## monoclinic NaBS₂O₈ (No. 13), missing boron atom (v_B)
r2SCAN with HSE06 band edges results
remark: further charges may be stable
zero phonon line (electron capture at charge -2): 3.26 eV
relaxation energy (electron capture at charge -2): 1.51 eV
mean phonon energy (electron capture at charge -2): 98 meV
classical barrier to nonradiative capture (electron capture at charge -2): 0.51 eV
emission peak if radiative (electron capture at charge -2): 1.75 eV
emission width at 300 K (electron capture at charge -2): 0.93 eV

## tetragonal CaIrPtSi₂ (No. 119)
PBEsol results
bulk modulus: 151 GPa

## TiCo3Ir2Al2 (P-4m2)
r2SCAN results
absorption of a small sphere in water (400 to 700 nm): 9.4 μm²/μm³
absorption of a small sphere in water (700 to 1350 nm): 3.2 μm²/μm³

## rhombohedral Sr₆CdHf(BO₃)₆ (No. 148)
r2SCAN results
remark: without LO-TO splitting
highest zone-center phonon frequency: 1339 cm-1

## tetragonal MgPbP₂ (No. 122), uniaxially strained by +2.4% along [001], zero transverse strain
HSE06 results
calculated band gap: 1.03 eV

## Bi3TiNbO9 (I4mm)
r2SCAN shifted to the HSE06 gap + spin-orbit coupling results
refractive index at 589 nm (across c): 2.67
refractive index at 589 nm (along c): 2.51

## monoclinic SrTiO₃ (No. 11)
r2SCAN results
remark: without LO-TO splitting
highest zone-center phonon frequency: 842 cm-1
experiment: SrTiO3 (cubic perovskite, Pm-3m): highest zone-centre phonon = 546 cm⁻¹ (earlier experimental reports)

## monoclinic Zr₂NiBi (No. 11)
r2SCAN results
quadrupole coupling size (Bi): 93.6 MHz
highest NQR line (Bi): 14.7 MHz

## trigonal Ti₃TaAl₂N₂ (No. 164)
MS1 results
density of states within about 0.4 eV of the Fermi level: 0.362 states/eV per atom

## monoclinic V₃O₃(PO₄)₂ (No. 14)
r2SCAN+U results
magnetisation: 0.17 T

## orthorhombic CaIn₂O₄ (No. 63)
r2SCAN results
shear modulus: 70.7 GPa
Young's modulus: 184 GPa
Poisson ratio: 0.30
density: 6.26 g/cm³
hydrostatic bulk modulus: 153 GPa
universal anisotropy index: 0.39

## Y3Ag2Zn9 (Immm), (001) surface, ending in Y over 2 Zn
r2SCAN results
work function: 3.29 eV

## tetragonal NbSb₂ (No. 140)
r2SCAN results
unscreened plasma energy of free electrons: 4.04 eV
least unscreened plasma energy over polarisations: 3.64 eV
lowest plasmon: 18.19 eV
sunlight absorbed by an opaque piece: 48 %
daylight through a 10 nm film: 19 %
width of hyperbolic range: 0.00 eV

## tetragonal CrBe₁₂ (No. 139)
r2SCAN results
resistivity times mean free path along worst axis: 20.1 ×10⁻¹⁶ Ω m²
spin polarisation of current: -41 %

## tetragonal Rb₂AsBr₅ (No. 107)
M06-SX results
calculated band gap: 3.65 eV

## triclinic SrBi₆V₄O₂₀ (No. 2), free holes
HSE06 + spin-orbit coupling results
Seebeck coefficient at 300 K (doping 1e+18 per cm³): 681 μV/K
Seebeck coefficient at 300 K (doping 1e+19 per cm³): 482 μV/K
Seebeck coefficient at 300 K (doping 1e+20 per cm³): 284 μV/K
Seebeck coefficient at 300 K (doping 1e+21 per cm³): 83 μV/K